Calculated properties

* Li2CdGeSe2Te2 (space group Fmm2), -1% biaxial strain in the (010) plane: DFT-HSE06 computed lowest direct band-gap energy E_dir 1.442 eV, total energy per atom referenced to zero strain 1.062 meV per atom, average in-plane normal stress (+ tensile, − compressive) -0.618 GPa
* Sc2O3 (space group R-3c), at 300 K: DFT-r2SCAN median mean free path Λ of thermal energy carriers 51 nm, v_median of heat-carrying phonons 4.5 km/s, median phonon scattering time for heat-carrying modes 10 ps
* Ca2Ge3O8 (space group C2/m): r2SCAN, without spin-orbit coupling, over all directions me* 0.40 mₑ
* h-YInO3, point defect Mg_In: r2SCAN with HSE06 band edges ZPL of the conduction-band-to-defect transition (initial charge state 0) 2.45 eV, lattice reorganization energy λ (e⁻ capture, initial q = 0) 1.09 eV, ⟨ħω⟩ (e⁻ capture, initial q = 0) 47 meV, lower bound on the HR factor for electron capture at charge 0 23.2, classical barrier for electron capture by multiphonon emission at a center of charge 0 0.43 eV, emission peak energy for radiative electron capture in charge state 0 1.37 eV
* BaSrPt2As2 (space group P-3m1): MACE-MPA-0 (machine-learned potential) minimum optical phonon frequency ω_min at the Γ point (imaginary modes negative) 49.23 1/cm
* Ba2SrUO6 (space group Fm-3m): DFT-HSE06 atomic volume 17.6 Å³/atom
* PdCuAu4 (space group C2/m): DFT-r2SCAN ρλ product along the least favorable axis 11.8 ×10⁻¹⁶ Ω m²
* FeIr2Pt (space group I-4m2): DFT-r2SCAN (remark: metallic, and in good metals electrons carry most of the heat) bulk-to-shear modulus ratio 2.05, longitudinal sound velocity vL 5.05 km/s, shear sound velocity 2.75 km/s, mean sound velocity vm 3.06 km/s, Debye temperature 378 K, minimum lattice thermal conductivity 1.0 W/m-K
* Rb3CoRh2Se6 (space group C2/m): DFT-r2SCAN E_hull 47 meV per atom, E_coh 3.53 eV per atom, mass per unit volume 5.85 g/cc
* Sr4GeTe2 (space group I-42d): r2SCAN+rVV10 rigidity modulus 21 GPa, Young's modulus 53 GPa
* ZrZnGa2 (space group P4/mmm): DFT-r2SCAN bulk modulus 112 GPa
* BaSm2PtO5 (space group P4/mbm): DFT-r2SCAN mean vibrational wavenumber of the Ba sublattice 92 1/cm, mean vibrational wavenumber of the Sm sublattice 143 1/cm, mean vibrational wavenumber of the Pt sublattice 158 1/cm, mean vibrational wavenumber of the O sublattice 383 1/cm
* MnPd4CuGa2 (space group P4/mmm): DFT-r2SCAN formation energy from the elements -0.53 eV per atom
* Zn2(SO3)(SO4) (space group P-1): r2SCAN shifted to the HSE06 gap n(589 nm) at 24° from the a axis 1.68, refractive index at 10° from [001] at a wavelength of 589 nm 1.75, refractive index at 589 nm in a direction 19° from the b axis 1.77
* tetragonal Pt2Si(112) grown on m-LaVO4(010): r2SCAN+rVV10 d_min (film–substrate) 1.69 Å, interface dipole potential 0.83 eV
* YCI (space group C2/m): r2SCAN+rVV10 elastic constant C11 80.1 GPa, elastic constant C12 16.1 GPa, elastic constant C13 13.7 GPa, elastic constant C22 103 GPa, elastic constant C23 10.5 GPa, elastic constant C33 40.7 GPa
* Fe3InSnS2 (space group R-3m): DFT-r2SCAN DOS at the Fermi level (SOC included) 0.32 per eV per atom
* YRhZn2 (space group Cmcm): DFT-r2SCAN interband imaginary permittivity ε″ at 3 eV 13, interband imaginary permittivity ε″ at 5 eV 5.4
* Ba2Zn2O2TeSe (space group P3m1): HSE06+SOC intrinsic σ/τ at 900 K 0.00016 ×10¹⁸ per Ω m s
* Cu3Zn2Al8 (space group Cmmm): DFT-r2SCAN Vzz at the Zn nucleus 1.45 ×10²¹ V/m², quadrupole asymmetry parameter for zinc 0.18, size of the Zn NMR quadrupolar coupling CQ 4.27 MHz, max. NQR freq. (Zn) 1.27 MHz
* W2MoTe4S2 (space group P3m1): r2SCAN+rVV10 atomic volume 23.5 Å³/atom
* hexagonal RbNiF3: r2SCAN+U TC 106 K, mean-field estimate of the ordering temperature 181 K, Weiss constant θ -165 K, magnon bandwidth 64 meV, magnon stiffness constant D 248 meV Å², magnetic exchange stiffness (Aex) 0.94 pJ/m; vs experiment: Curie temperature 139 K (from magnetic and optical data, on a single crystal), Curie-Weiss temperature -300 K (6H, Curie-Weiss susceptibility fit)
* orthorhombic ScGe(111) grown on orthorhombic ScSi(111): r2SCAN+rVV10 ideal work of separation (W_sep) 2.73 J m⁻², d_min (film–substrate) 2.50 Å, contact potential Vc 0.0499 eV
* Fe4Zn (space group Fmmm): DFT-r2SCAN PDOS(EF) of iron 3d orbitals per eV per atom of Fe 0.51, PDOS(EF) of zinc 3d orbitals per eV per atom of Zn 0.011
* HgZn2Be2Te5 (space group I-4m2), point defect H_i: the study of a defect (r2SCAN+rVV10, against HSE06's band edges) formation energy of the defect with the Fermi level at mid-gap, under growth conditions that favour it 1.42 eV
* BaAgSe2 (space group P4/nmm): r2SCAN+rVV10 density of states at the Fermi level 0.12 per eV per atom
* Co2Rh2Be3Si (space group P-4m2): DFT-r2SCAN net magnetization 0.00 Bohr magnetons per atom
* Sr2ZnBiSb (space group P21/m): DFT-HSE06 computed bandgap energy 0.00 eV
* stannite Cu2CdGeSe4 (space group I-42m): DFT-r2SCAN directionally averaged linear thermal expansion coefficient αL at 1000 K 10.3 ppm/°C, directionally averaged linear thermal expansion coefficient αL at 1300 K 10.3 ppm/°C
* Ti8Ge2C3N3 (space group P-3m1): DFT-r2SCAN atomic volume 11.4 Å³/atom
* CrRuO4 (space group Cmmm): r2SCAN+U CIE 1976 lightness 56, redness (a*) 2, colour coordinate b* 5, C* 5
* Cs2ZrBr5I (space group I4mm), point defect K_Cs, 1 in 8: AM05 computed widest band gap in the vicinity of the Fermi level 2.222 eV, computed energy separation between the highest filled and lowest empty states 2.222 eV